Simulation summary

[SCAN] Ba2NBr (R-3m): calculated band gap = 1.3 eV
[r²SCAN+U] Co₃NbO₆ (R3, no. 146): calculated band gap = 2.2 eV
[PBE0] AlB₃N₄ (P4̄3m, no. 215): calculated band gap = 5.7 eV
[r²SCAN] Sr2ZrTeO6 (C2/m): calculated band gap = 2.0 eV
[GGA-PBEsol] B2 RuTi (Pm3̄m, no. 221): calculated band gap = 0.0 eV; vs observed: band gap 0 eV (B2, a metal, no gap)
[HSE] AlSi₇O₅N₇ (P1, no. 1): calculated band gap = 6.2 eV
[GGA-PBE] Cu3Au-type Pt₃Sn, +1% equibiaxial strain in (001): calculated band gap = 0.0 eV
[HSE] Rb₂PdC₂ (P3̄1m, no. 162): calculated band gap = 2.6 eV; vs observed: Rb2PdC2 (P-3m1): optical gap 2.77 eV (at the absorption edge's inflection point, at an unstated temperature, by diffuse reflectance, on a powder)
[GGA-PBEsol] bct indium, shear strain of +1.5% between the [001] and [100] directions: calculated band gap = 0.0 eV; vs observed: unstrained In (I4/mmm): band gap 0 eV (a metal, no gap)
[GGA-PBE] Ni₂AsSe (P6̄m2, no. 187): calculated band gap = 0.0 eV
[HSE] Ra₂TiPoO₆ (R3m, no. 160): calculated band gap = 3.8 eV
[LAK] SnC₂O₆ (C222, no. 21): calculated band gap = 3.0 eV
[HSE] rhombohedral BTO: calculated band gap = 4.0 eV; vs observed: BaTiO3 (P4mm): band gap 3.05 eV (approximate value)
[r²SCAN] GdMg₂N₂ (P3̄m1, no. 164): calculated band gap = 0.0 eV
[GFN1-xTB (tight binding)] 3C-SiC (F-43m), at 4 GPa: calculated band gap = 1.9 eV; vs observed: SiC (cubic 3C zincblende, F-43m) at ambient pressure: band gap 2.4 eV
[HSE06@PBE] LiF (Fm-3m): calculated band gap = 11.4 eV; vs observed: band gap 13.6 eV (direct)
[HSEsol] CsK₂Zn₃As₃ (Cm, no. 8): calculated band gap = 1.0 eV
[r²SCAN] K₃BaMgSi (Pmmn, no. 59): calculated band gap = 0.0 eV
[r²SCAN] BaPb₄(PO₄)₃(OH) (P6₃, no. 173): calculated band gap = 4.3 eV
[HSE] CsHgSb (P6̄m2, no. 187): calculated band gap = 0.0 eV
[GGA-PBEsol] O3-NaScO₂, +2% equibiaxial strain in (0001): calculated band gap = 4.1 eV
[GW (G0W0@PBE)] cubic zinc(II) selenide, pressure: 2 GPa: calculated band gap = 2.5 eV; vs observed: ZnSe (sphalerite, F-43m) at ambient pressure: band gap 2.58 eV (at Γ)
[PBE+D2] Be3CS (P3m1), -2.4% biaxial strain in the (0001) plane: calculated band gap = 1.3 eV
[GGA-PBEsol] copper indium telluride (I4̄2d, no. 122) (remark: doubtful: the gap is so narrow that the bands may be crossed or inverted): calculated band gap = 0.1 eV; vs observed: band gap 0.95 eV (chalcopyrite, 298 K)